Simulation summary

- inverse spinel CuFe2O4 (Imma): r2SCAN+U volume per atom 10.6 A^3/atom
- In4ON3 (I-42m): r2SCAN+rVV10 volume per atom 15.8 A^3/atom
- GaTi3N4 (P3m1): r²SCAN volume per atom 10.2 A^3/atom
- Cu2SiTe3 (Imm2): MS-B86bl volume per atom 25.9 A^3/atom
- C2N2 (Pbca), at a pressure of 2 GPa: PET-OMat-S+D3(BJ) (machine-learned potential) volume per atom 14.3 A^3/atom
- CaBiMg28Cr2O32 (Cm): HSE06 volume per atom 9.9 A^3/atom
- MoO3 (P63), +1.2% biaxial strain parallel to (10-10): PBEsol volume per atom 12.4 A^3/atom [measured: unstrained MoO3 (Pnma): volume = 12.69 Å³/atom (diffraction)]
- In2Cr3O12 (P213): r²SCAN volume per atom 17.6 A^3/atom
- KBiS2 (P-3m1): r²SCAN volume per atom 27.6 A^3/atom [measured: KBiS2 (R-3m): volume = 27.18 Å³/atom (293 K, diffraction)]
- In2Ga4Te5Se (Cm), -3% biaxial strain parallel to (010): rev-vdW-DF2 volume per atom 30.0 A^3/atom
- C5H4O3 (P21/c), at a pressure of 2 GPa: HSE06+D3 volume per atom 8.8 A^3/atom [measured: C5H4O3 (P21/c) at ambient pressure: volume = 9.97 Å³/atom (120 K, diffraction)]
- RuAg (Pmma): BEEF-vdW volume per atom 16.4 A^3/atom